First-principles data

AgLaPt (space group P4/nmm) by r2SCAN+SOC => E_f -0.83 eV/atom
Bi3RuFe2O9 (space group P-3m1) by DFT-PBEsol (remark: doubtful) => E_f -1.03 eV/atom
half-Heusler LuNiSb (space group F-43m) by SCAN (remark: doubtful: it includes the strain energy of another functional's geometry) => E_f -0.98 eV/atom
orthorhombic Ag2Au7Al2 (space group Imm2) by DFT-r2SCAN => E_f -0.17 eV/atom
monoclinic TlCrMoF6 (space group C2/c) by r2SCAN+U => E_f -2.54 eV/atom
trigonal Sc2Ge3Cl12 (space group P31m) by r2SCAN+rVV10 => E_f -1.64 eV/atom
double perovskite Cs2NaFeCl6 by optB88-vdW => E_f -1.78 eV/atom
orthorhombic Ti2GeSi3 (space group Pmmn) by DFT-r2SCAN => E_f -0.50 eV/atom
wurtzite-derived ZnSiN2 by revPBE => E_f -0.62 eV/atom
CaAl (space group Pmmn) by DFT-r2SCAN => E_f -0.29 eV/atom
RbAuCl4 (space group C2/c) by r2SCANh => E_f -1.14 eV/atom; vs observed: formation enthalpy = -614 kJ/mol (isoperibol solution calorimetry)
monoclinic ScGaAu2O6 (space group P2/m) by DFT-r2SCAN => E_f -1.52 eV/atom